Computed values

formula & symmetry & case & method & remark & result & experiment \\
\hline
Ca$_3$In$_2$O$_6$ & Pmc2$_1$ & - & r2SCAN & - & electron effective mass 0.38 m_e & - \\
SrCaZr2O6 & Cmmm & - & r2SCAN & has imaginary modes & most imaginary phonon frequency -178 cm-1; highest phonon frequency 816 cm-1; highest longitudinal phonon frequency at gamma 768 cm-1 & - \\
BaCaPdCd & R3m & - & MACE-MPA-0 (machine-learned potential) & - & elastic constant C44 14.33 GPa; Poisson's ratio (Hill average) 0.364; longitudinal speed of sound in a polycrystal 2.486 km/s; transverse speed of sound in a polycrystal 1.148 km/s; elastic Debye temperature 120.5 K & - \\
MgMnP$_2$O$_7$ & P$\bar{1}$ & - & r²SCAN+U & - & theoretical band gap 4.2 eV & - \\
Ca$_2$SnTe$_3$ (11$\bar{2}$0) surface & P$\bar{3}$m1 & 4.5 Å film & HISS & - & surface ionization energy 5.4 eV & - \\
Mg$_3$Ag$_2$Al & Fd$\bar{3}$m & - & r2SCAN & - & field gradient Vzz (Al) -2.06 ×10²¹ V/m²; field gradient's asymmetry (Al) 0.00; quadrupole coupling size (Al) 7.30 MHz; highest NQR line (Al) 2.19 MHz & - \\
chalcopyrite ZnGeP2 & I-42d & - & PBEsol, with the gap widened to HSE06's & - & electronic permittivity with the gap widened to HSE06's 10.4; static permittivity with the gap widened to HSE06's 12.0 & - \\
CsLaTi$_2$O$_6$ & P4/mmm & - & r2SCAN & - & volume 16 Å³/atom & - \\
orthorhombic Ni$_2$Ge(001)/hexagonal ZnO(11$\bar{2}$0) junction & - & - & r²SCAN+rVV10 & this method failed a lab check: work of separation & work of separation 1.68 J/m² & - \\
gamma′-TiCo$_3$ & - & +1.6% uniaxial strain along [111] & r2SCAN & doubtful & volume 12 Å³/atom & unstrained TiCo3 (Pm-3m): volume = 11.80 Å³/atom (diffraction) \\
thortveitite-type In$_2$Si$_2$O$_7$(110)/hexagonal LaSeF(10$\bar{1}$0) junction & - & - & r²SCAN+rVV10 & - & work of separation 0.863 J/m²; shortest distance across 2.04 Å; interface dipole 0.897 eV & - \\
NaBeP & P$\bar{6}$m2 & Al incorporated on the Be sublattice, 12.5% Al & LDA & doubtful: the cells may be in different spin or electronic states, so their differences needn't come from the stated change & theoretical widest gap near the Fermi level 0.393 eV & - \\
C13H17ClN4O4 & P21 & - & r²SCAN+rVV10 & - & mean Bader charge (C) 0.54 e; mean Bader charge (H) 0.13 e; mean Bader charge (O) -1.18 e; mean Bader charge (N) -1.05 e; mean Bader charge (Cl) -0.31 e & - \\
Ca$_2$LaMgN & P4/mmm & - & r²SCAN+rVV10 & - & log moment slope with log volume -0.83; hydrostatic bulk modulus 46.8 GPa & - \\
CsCuCdS$_2$ & Cmme & - & HSE06 & - & theoretical band gap 3.2 eV & - \\
Pm-3m TaIr3(110) on Cm ScAl3N4(010) [wurtzite (11-20)] & - & - & r²SCAN+rVV10 & this method failed a lab check: work of separation & work of separation 2.60 J/m² & - \\